DFT results

According to r²SCAN+rVV10, TlNpSnBr6 (P-31c) has a magnetisation of 0.14 T.
According to r2SCAN, γ-TaNO (applied [100]–[010] shear of +1.5%) has a theoretical smallest direct gap of 2.849 eV. In experiments on unstrained TaNO (C2/m), the smallest direct gap is 2.59 eV (powder, optical).
According to r2SCAN, KLi2PbF8 (P-1) has a net magnetic moment of 0.08 μB/atom.
At the r²SCAN+rVV10 level, anti-Th3P4-type Nd4Bi3 (remark: 4f levels left out) shows a states at Fermi level with spin-orbit coupling of 0.83 per eV per atom.